Simulation summary

Calculations on Ba3Rh2O9 (R-3c) with r²SCAN and HSE06 yield a static permittivity of 17.2. Calculations on orthorhombic magnesium cadmium zinc sulfide (MgCd2Zn3S6) (Pmm2) with DFT-PBEsol yield a static permittivity of 8.9. With r²SCAN+U and HSE06, we obtain for triclinic lanthanum magnesium molybdenum oxide (La4MgMo2O12) (P-1) a static permittivity of 26.0. Calculations on rhombohedral indium oxide (In2O3) (R-3) (applied [11-20]–[1-100] shear of +0.75%) with DFT-PBEsol (remark: doubtful) yield a static permittivity of 12.1. With r²SCAN and HSE06, we obtain for monoclinic CuZnP4O12 (C2/c) a static permittivity of 7.1. With r²SCAN and r²SCAN+rVV10, we obtain for triclinic C12H12F4O8Zn (P-1) a static permittivity of 3.5. With r²SCAN+U and HSE06, we obtain for rhombohedral MnZr4(PO4)6 (R-3) a static permittivity of 9.1. Calculations on Ba2BeN2 (I4/mmm) with DFT (LDA) (remark: doubtful) yield a static permittivity of 38.7. With r²SCAN+D3(BJ), we obtain for tetragonal Rb2NbSeCl5 (I4mm) (under an applied pressure of 4 GPa) a static permittivity of 7.1. Calculations on monoclinic barium strontium arsenide (Ba2SrAs2) (P2_1/c) with r²SCAN and r²SCAN+rVV10 yield a static permittivity of 17.3. Calculations on rhombohedral AgNCO (R3m) with DFT-r2SCAN yield a static permittivity of 6.1. With DFT-r2SCAN, we obtain for rhombohedral Cu3TeS3Cl (R3m) a static permittivity of 11.5. Calculations on tetragonal lanthanum yttrium vanadium oxide (LaYV2O8) (I-4) (ε_biax = -3% in the (100) plane) with DFT-PBEsol yield a static permittivity of 17.7. With DFT-PBEsol, we obtain for Mg3PCl3 (Pm-3m) a static permittivity of 14.2. With r²SCAN+rVV10 and HSE06, we obtain for monoclinic Ag2GeF8 (C2/m) a static permittivity of 7.5. Calculations on monoclinic Ca4GdO(BO3)3 (Cm) with RPBE yield a static permittivity of 13.1. Experimentally, it has a static permittivity of 10.4 (along c, free permittivity ε33).